Nb5Ga (P2/m), uniaxially strained by -0.75% along [100] | MACE-MPA-0 (machine-learned potential) | lowest zone-center optical phonon frequency (negative if imaginary): 92.42 cm-1
ordered Ta0.5Nb0.5Mn (P4/mmm), using the HfNbMn2 cell parameters | r2SCAN meta-GGA | lowest zone-center optical phonon frequency (negative if imaginary): 107.5 cm-1
rhombohedral tungsten disulfide, uniaxially strained by -1.6% along [1-100] | GFN1-xTB (tight binding) (remark: doubtful: it relaxed to a cell whose proportions differ from the given one's by over 8%) | lowest zone-center optical phonon frequency (negative if imaginary): 309.6 cm-1
Zr2NiAs4 (P-4m2) | HSE06 hybrid DFT | lowest zone-center optical phonon frequency (negative if imaginary): 94.58 cm-1
ZrCr5Ga2 (P-4m2) | HSE06 hybrid DFT | lowest zone-center optical phonon frequency (negative if imaginary): 130.1 cm-1
WC-type TaC (P-6m2) | DFT (PBEsol) | lowest zone-center optical phonon frequency (negative if imaginary): 505.3 cm-1
ordered Mg0.25Cd0.25Zn0.5Se (P3m1) | r2SCAN meta-GGA | lowest zone-center optical phonon frequency (negative if imaginary): 33.37 cm-1 | κ_l,avg (300 K): 6.618 W/m·K | in-plane (⊥ c) lattice thermal conductivity at 300 K: 7.564 W/m·K | κ_ph ∥ c at 300 K: 4.725 W/m·K | orientation-averaged phonon thermal conductivity at 300 K for isotopically pure material: 6.871 W/m·K
Ba2LaNbO6 (C2/m), uniaxially strained by +2% along [100] | PET-MAD-S 1.6 (machine-learned potential) | lowest zone-center optical phonon frequency (negative if imaginary): 39.38 cm-1
NiCu2Sn4 (C2/m), uniaxially strained by +2% along [001], zero transverse strain | PET-OMat-S (machine-learned potential) | lowest zone-center optical phonon frequency (negative if imaginary): 58.72 cm-1
PtIr2Cu3 (P-6m2), +2.25% biaxial strain in the (0001) plane | r2SCAN meta-GGA | lowest zone-center optical phonon frequency (negative if imaginary): 43.27 cm-1
KNa2AuSe2 (Pnnm) | DFT (PBEsol) | lowest zone-center optical phonon frequency (negative if imaginary): 35.44 cm-1 | one-third of the trace of the high-frequency dielectric tensor: 4.783 | directionally averaged long-wavelength refractive index: 2.187
Ga2S2Te (I4_1md), ε_biax = +1.5% in the (110) plane | DFT (PBEsol) | lowest zone-center optical phonon frequency (negative if imaginary): 44.88 cm-1 | one-third of the trace of the high-frequency dielectric tensor: 6.656 | directionally averaged long-wavelength refractive index: 2.580
TiSe (titanium monoselenide) (P6_3/mmc), uniaxially strained by -1% along [0001] | PET-OMAD-S (machine-learned potential) | lowest zone-center optical phonon frequency (negative if imaginary): 178.9 cm-1
NaAlAsH (P6_3mc), P = 9 GPa | HSE06 hybrid DFT | lowest zone-center optical phonon frequency (negative if imaginary): 85.68 cm-1
LiTiRhPb (F-43m), +0.5% uniaxial strain along [001] | DFT (PBEsol) | lowest zone-center optical phonon frequency (negative if imaginary): 163.9 cm-1 | one-third of the trace of the high-frequency dielectric tensor: 22.82 | directionally averaged long-wavelength refractive index: 4.777
HfMo2NbN4 (Pmm2) | DFT (PBEsol) | lowest zone-center optical phonon frequency (negative if imaginary): 143.7 cm-1 | electron-phonon coupling parameter: 0.437 | mean free path of electrons at 300 K: 4.566 nm
ordered Cd0.5Zn0.5S0.75Se0.25 (Pmm2) | DFT (PBEsol) | lowest zone-center optical phonon frequency (negative if imaginary): 45.34 cm-1
TiNbCoAl5 (P4/mmm) | PET-OMat-S (machine-learned potential) | lowest zone-center optical phonon frequency (negative if imaginary): 82.83 cm-1
ordered In0.5Ga0.5Sb (Pmm2) | DFT (PBEsol) | lowest zone-center optical phonon frequency (negative if imaginary): 32.89 cm-1
Ba2CdO3 (C2/c), using the Ba2ZnO3 cell parameters | DFT (PBEsol) | lowest zone-center optical phonon frequency (negative if imaginary): 42.14 cm-1 | one-third of the trace of the high-frequency dielectric tensor: 4.776 | directionally averaged long-wavelength refractive index: 2.185
SrClBr (R-3m) | optB88-vdW | lowest zone-center optical phonon frequency (negative if imaginary): 59.62 cm-1
CsBaHgSb (F-43m) | PET-MAD-S 1.6+D3(BJ) (machine-learned potential) | lowest zone-center optical phonon frequency (negative if imaginary): 38.87 cm-1
NiAs-type scandium monotelluride, under biaxial strain of +2% in the (11-20) plane, other dimensions fixed | DFT-LDA | lowest zone-center optical phonon frequency (negative if imaginary): 116.0 cm-1
MgTa2O6 (magnesium tantalate) (P4_2/mnm), ε_biax = -1.5% in the (001) plane | r2SCAN meta-GGA | lowest zone-center optical phonon frequency (negative if imaginary): 31.07 cm-1 | one-third of the trace of the high-frequency dielectric tensor: 4.703 | directionally averaged long-wavelength refractive index: 2.169 | n_e − n_o: 0.107; vs experiment: unstrained MgTa2O6 (P42/mnm): refractive index = 2.07 (in the basal plane, direct focusing in a polarizing microscope)